Simulation summary

Task: estimate the r2SCAN result for MnRhTiSe4 in No. 8.
Answer: stiffness matrix element C46 -1.9 GPa

Q: What does r²SCAN+rVV10 give for Ba2Bi3Sb2 in No. 12?
A: The partial DOS of Ba 5d states at E_F per eV and Ba atom is 0.24, the partial DOS of Bi 6s states at E_F per eV and Bi atom is 0.030, the partial DOS of Bi 6p states at E_F per eV and Bi atom is 0.44, the partial DOS of Sb 5s states at E_F per eV and Sb atom is 0.032 and the partial DOS of Sb 5p states at E_F per eV and Sb atom is 0.37.

Task: estimate the r²SCAN + SOC result for conduction electrons in CdI2-type magnesium dichloride.
Answer: thermopower at 900 K for a doping level of 1e+18 cm⁻³ -514 uV/K, thermopower at 900 K for a doping level of 1e+19 cm⁻³ -318 uV/K and thermopower at 900 K for a doping level of 1e+20 cm⁻³ -140 uV/K

Q: What does r2SCAN give for La4AuIn12 in No. 229?
A: The In 5s electron count per atom (filled states) is 1.1, the occupied In 5s band center relative to the Fermi level is -5.47 eV, the In 5p electron count per atom (filled states) is 1.9 and the occupied In 5p band center relative to the Fermi level is -2.84 eV.

Q: What does r2SCAN give for a (0 1 3)-oriented YMnAl surface in No. 74?
A: The workfunction is 3.68 eV.

Experimentally, La2Si2O7 (P-1) has a = 6.811, b = 6.866, c = 12.502 Å (single crystal, single-crystal diffraction, on the paper's own axes).
Task: estimate the HSE06 result for H-type lanthanum pyrosilicate.
Answer: lattice parameter along the a axis 6.824 Å, b 6.897 Å and unit-cell parameter c 12.53 Å

Q: What does r2SCAN give for SrIrV2O8 in No. 164?
A: The heat of formation is -2.27 eV atom⁻¹.

Q: What does PBEsol give for NbMnAl in No. 194?
A: The mass density is 6.606 g/cc, the avg. NN distance r_NN is 2.567 Å, the lattice parameter along the a axis is 4.392 Å, the unit-cell parameter c is 5.262 Å and the average Al-site bond length (11 nearest neighbors) is 2.728 Å.

Task: estimate the r2SCAN result for a neutral vacancy on the zinc sublattice (V(Zn)) in Sc4Cu2ZnAl in No. 166 (32-atom host supercell).
Answer: mean outward relaxation of the nearest neighbours around the defect -0.046 Å and maximum atomic displacement in the host lattice 0.094 Å

Task: estimate the r2SCAN result for Mn2WSe4 in No. 1 (for T = 300 K).
Answer: 50% thermal conductivity accumulation frequency at 100 nm grain size 37 1/cm and 90% thermal conductivity accumulation frequency at 100 nm grain size 67 1/cm

Task: estimate the WC result for a (10-10)-oriented K2HfH6 surface in No. 189 (21.7 Å thin film) (remark: doubtful: it includes the strain energy of another functional's geometry).
Answer: surface energy σ 0.40 J m-2

Q: What does HSE06 give for Sr2Ag2IrO6 in No. 12?
A: The theoretical energy band gap is 1.39 eV.

Q: What does r2SCAN give for Mg15Si in No. 187?
A: The frequency-pressure slope of the highest phonon mode is 10.0 cm-1/GPa, the mode Grüneisen parameter γ of the highest optical phonon is 1.50, the minimum mode Grüneisen parameter γ_min (ω ≥ 50 cm-1) is 1.2 and the incompressibility is 42 GPa.

Q: What does r2SCAN give for Gd2PuO6 in No. 71?
A: The magnetization M is 1.78 μB per atom.

Measurements on SiO2 (amorphous, fused silica) find a bulk modulus of 37 GPa (approximate value).
Q: What does r2SCAN give for SiO2 in C2221?
A: The ∂E_g/∂p is 118 meV/GPa, the theoretical dE_g/d ln V is -2.18 eV, the theoretical a_V (lowest direct gap) is -1.92 eV and the K is 18.5 GPa.

Task: estimate the HSE06 result for Cs2Co3FeF12 in No. 166.
Answer: theoretical bandgap E_g for a single spin orientation 3.81 eV